Simulation summary

According to vdW-DF-cx, SnGeSi$_4$N$_8$ in I$\bar{4}$, no. 82 has a volume of 11 Å³/atom. According to PBEsol, SnIn$_2$S in I$\bar{4}$2d, no. 122 (+2.25% uniaxial strain along [110]) has a volume of 31 Å³/atom. At the r2SCAN+rVV10 level, TiEr$_2$S$_5$ in P2$_1$/m, no. 11 shows a volume of 21 Å³/atom. According to r2SCAN+rVV10, C$_{14}$H$_{16}$CdCl$_4$N$_2$ in P2$_1$/c, no. 14 has a volume of 12 Å³/atom. At the HSE06 level, HgZnPd$_4$Ca$_4$ in C2/m, no. 12 shows a volume of 22 Å³/atom. At the r2SCAN level, MnP-type palladium monogermanide in Pnma, no. 62 shows a volume of 16 Å³/atom. In experiments on it, the volume is 15.75 Å³/atom (diffraction). At the r2SCAN+D3(BJ) level, Mo$_2$TiWS$_8$ in P$\bar{6}$m2, no. 187 shows a volume of 18 Å³/atom. At the r2SCAN level, K2B4O7 in P-1 shows a volume of 12 Å³/atom. As measured, it has a volume of 11.92 Å³/atom (diffraction). At the r2SCAN level, Zn$_2$Cu$_7$Y$_3$ in R$\bar{3}$m, no. 166 shows a volume of 16 Å³/atom. According to r2SCAN, Pb$_2$NaRb$_3$F$_9$ in P$\bar{3}$m1, no. 164 has a volume of 19 Å³/atom. According to HSE06, Ag2SiSe2S in Cmc21 has a volume of 24 Å³/atom. According to r2SCAN, Al$_3$Ti$_6$C$_2$N in Cm, no. 8 (+1.2% biaxial strain in the (010) plane) has a volume of 14 Å³/atom.